mBEEF predicts that NbVAu2 [P4/mmm] has a volume of 15.9 Å³ per atom.
r2SCAN gives Hf2ZnB2 [Cmmm] a volume of 13.0 Å³ per atom.
r2SCAN predicts that Ta19Ir18Cu3 [P4/nmm] has a volume of 15.6 Å³ per atom.
vdW-DF2 predicts that alpha-anhydrous beryllium sulfate has a volume of 12.1 Å³ per atom. In the lab, BeSO4 (I-4) shows a volume of 11.59 Å³/atom (diffraction).
HSE06 predicts that HgZnSeTe [I212121] (at 8 GPa) has a volume of 25.6 Å³ per atom.
r2SCAN predicts that Sr2PrCu2GaO7 [Ima2] has a volume of 13.4 Å³ per atom.
rVV10 gives C10H6F2N4 [P-1] a volume of 10.1 Å³ per atom. In the lab, it shows a volume of 10.78 Å³/atom (293 K, diffraction).
HSE06 predicts that tin niobate (SnNb2O6) [C2/c] has a volume of 13.0 Å³ per atom. Experimentally, SnNb2O6 (C2/c) has a volume of 12.87 Å³/atom (diffraction).
r2SCAN predicts that MgWB4 [P6/mmm] has a volume of 9.0 Å³ per atom.
r2SCAN+U predicts that KUSi2O7 [P4/mbm] has a volume of 15.9 Å³ per atom. Measurements on it find a volume of 15.69 Å³/atom (293 K, diffraction).
r2SCAN gives CuScSnSe3 [P21/m] a volume of 22.6 Å³ per atom.
HSE06 predicts that RbTaP2O8 [C2/m] (+1.5% [001] uniaxial strain) has a volume of 16.6 Å³ per atom.
r2SCAN+rVV10 gives TlP15 [P-1] a volume of 22.6 Å³ per atom.
r2SCAN gives GaZr3N5 [C2/m] (spin polarisation off) a volume of 13.0 Å³ per atom.
SG4 gives MoRu3Al2 [P4/mmm] a volume of 13.6 Å³ per atom.
LDA gives SnSSe [P-3m1] a volume of 23.0 Å³ per atom.
mBEEF predicts that Rh5Zn [P4/mmm] (biaxial ε_∥ = +0.8%, (001) plane) has a volume of 13.6 Å³ per atom.
r2SCAN gives Li2GeWO6 [R3] a volume of 10.2 Å³ per atom.
r2SCAN gives Y4PtInGe4 [C2/m] a volume of 21.8 Å³ per atom.
LDA predicts that HfTi2N3 [C2/m] (+1% biaxial strain in the (010) plane) has a volume of 10.1 Å³ per atom.
LDA predicts that Si3Ge2Sn [I-4m2] has a volume of 22.8 Å³ per atom.
PBEsol gives Zr2NbC3 [I4/mmm] a volume of 12.1 Å³ per atom.
BEEF-vdW gives YNi2In [P6_3/mmc] a volume of 18.2 Å³ per atom.
r2SCAN predicts that B19 VPt [Pmma] (+1.5% uniaxial strain along [001]) has a volume of 14.1 Å³ per atom. In the lab, unstrained VPt (P4/mmm) shows a volume of 14.08 Å³/atom (diffraction).